Calculated properties

Ca2Ir4ZnGa3 (P-4m2) by DFT (PBEsol) → volume per atom 17.7 Å³ per atom
face-centered cubic iridium, under uniaxial strain of -0.75% in the [111] direction by MEAM (force field) → volume per atom 14.1 Å³ per atom [expt.: unstrained Ir (Fm-3m): volume 14.15 Å³/atom (diffraction)]
Li₂ZnBrCl₃ (Cm) by PET-OMAD-S+D3(BJ) (machine-learned potential) → volume per atom 21.9 Å³ per atom
KPdNp2S4 (Cmcm) by DFT (r2SCAN) → volume per atom 24.1 Å³ per atom
MgFe₂SbO₆ (P1) by r²SCAN+U → volume per atom 10.8 Å³ per atom
AgNCO (Cmcm) by MACE-MPA-0+D3(BJ) (machine-learned potential) → volume per atom 15.5 Å³ per atom
Ca₂GeN₂ (Cmce) by DFT (r2SCAN) → volume per atom 15.7 Å³ per atom
cesium strontium bromide Cs₂SrBr₄ (Cmce) by r²SCAN+rVV10 → volume per atom 43.9 Å³ per atom
SrPd₂Ga₃ intermetallic (P6/mmm) by DFT (r2SCAN) → volume per atom 18.6 Å³ per atom
La₅Si₂Te₂ (Cmce) by r²SCAN+rVV10 → volume per atom 29.9 Å³ per atom
HgGeSe (Pmn2₁) by r²SCAN+rVV10 → volume per atom 26.3 Å³ per atom
Ti₂Nb₃Ru intermetallic (P6₃/mmc) by DFT (r2SCAN) → volume per atom 17.8 Å³ per atom